{"formula": "Cs2H2P2O7", "sg": "C2/c, no. 15", "xc": "hybrid DFT (HSE06)", "computed min. direct gap [eV]": 7.06, "computed E_g (with SOC) [eV]": 7.06}
{"formula": "AgZn2O(BO3)", "sg": "P21/c", "xc": "DFT (r2SCAN)", "computed min. direct gap [eV]": 1.58}
{"formula": "Be11CN6", "sg": "R3, no. 146", "xc": "hybrid DFT (HSE06)", "computed min. direct gap [eV]": 4.65}
{"formula": "chekhovichite (Bi2Te2O5(TeO3)2)", "xc": "hybrid DFT (HSE06)", "computed min. direct gap [eV]": 4.14, "computed E_g (with SOC) [eV]": 3.76, "computed lowest direct energy gap with spin–orbit effects [eV]": 3.76}
{"formula": "TiVO4", "sg": "C2, no. 5", "xc": "r2SCAN+U", "computed min. direct gap [eV]": 0.53}
{"formula": "Ba2ZnSi2S7", "sg": "C2/c", "xc": "hybrid DFT (HSE06)", "computed min. direct gap [eV]": 3.94, "computed E_g (with SOC) [eV]": 3.90}
{"formula": "CsNa2MnO4", "sg": "I-42m", "xc": "hybrid DFT (HSE06)", "computed min. direct gap [eV]": 3.72}
{"formula": "CsBrO3", "sg": "R3m", "xc": "hybrid DFT (HSE06)", "computed min. direct gap [eV]": 5.63, "computed E_g (with SOC) [eV]": 5.55}
{"formula": "YAl(BO3)2", "sg": "R-3, no. 148", "xc": "hybrid DFT (HSE06)", "computed min. direct gap [eV]": 7.48}
{"formula": "Tl-2212 (Tl2212)", "xc": "hybrid DFT (HSE06)", "computed min. direct gap [eV]": 1.08}
{"formula": "Na2CuAs", "sg": "Cmcm, no. 63", "xc": "hybrid DFT (HSE06)", "computed min. direct gap [eV]": 1.39}
{"formula": "CsBeCl3", "sg": "R3m, no. 160", "xc": "hybrid DFT (HSE06)", "computed min. direct gap [eV]": 7.01, "computed E_g (with SOC) [eV]": 6.64}
{"formula": "trithorium tetraphosphide", "sg": "I-43d, no. 220", "xc": "hybrid DFT (HSE06)", "computed min. direct gap [eV]": 0.82, "density [g/cm^3]": 8.50, "ΔE vs. competing phases [meV atom⁻¹]": -102, "experimental value": "band gap 0.44 eV (experimental value quoted from Schoenes et al.), density 8.59 g/cm³ (X-ray)"}
{"formula": "TlGaO3", "sg": "P6_3/mmc, no. 194", "xc": "hybrid DFT (HSE06)", "computed min. direct gap [eV]": 1.92}
{"formula": "Mg2MnNb2O8", "sg": "C2/c, no. 15", "xc": "hybrid DFT (HSE06)", "computed min. direct gap [eV]": 3.99, "density [g/cm^3]": 4.69, "ΔE vs. competing phases [meV atom⁻¹]": 2}
{"formula": "CA6", "sg": "P6_3/mmc, no. 194", "xc": "r2SCAN0", "computed min. direct gap [eV]": 7.88, "density [g/cm^3]": 3.87, "ΔE vs. competing phases [meV atom⁻¹]": 5, "experimental value": "density 3.78 g/cm³ (theoretical density)"}
{"formula": "BaSr3In2O6Cl2", "sg": "P2_1, no. 4", "xc": "hybrid DFT (HSE06)", "computed min. direct gap [eV]": 3.70, "computed E_g (with SOC) [eV]": 3.70}
{"formula": "LaMo2O6", "sg": "C2/m, no. 12", "xc": "r2SCAN+U", "computed min. direct gap [eV]": 1.46}
{"formula": "γ-cuprous chloride", "case": "on the r2SCAN structure", "xc": "r2SCANh", "computed min. direct gap [eV]": 1.92, "experimental value": "band gap 3.4 eV"}
{"formula": "NaBrF6", "sg": "R-3, no. 148", "xc": "DFT (r2SCAN)", "computed min. direct gap [eV]": 4.44}
{"formula": "KAl2O2(PO4)", "sg": "C2/c, no. 15", "xc": "hybrid DFT (HSE06)", "computed min. direct gap [eV]": 6.59, "computed E_g (with SOC) [eV]": 6.51}
{"formula": "GdCoH6", "sg": "R-3m, no. 166", "xc": "hybrid DFT (HSE06)", "computed min. direct gap [eV]": 3.61}
{"formula": "Na2SrCdF6", "sg": "P2_1/c, no. 14", "xc": "hybrid DFT (HSE06)", "computed min. direct gap [eV]": 6.95, "computed E_g (with SOC) [eV]": 6.78}
{"formula": "EuLu2Se4", "sg": "Pnma, no. 62", "xc": "hybrid DFT (HSE06)", "computed min. direct gap [eV]": 1.74, "experimental value": "band gap 1.7 eV (optical)"}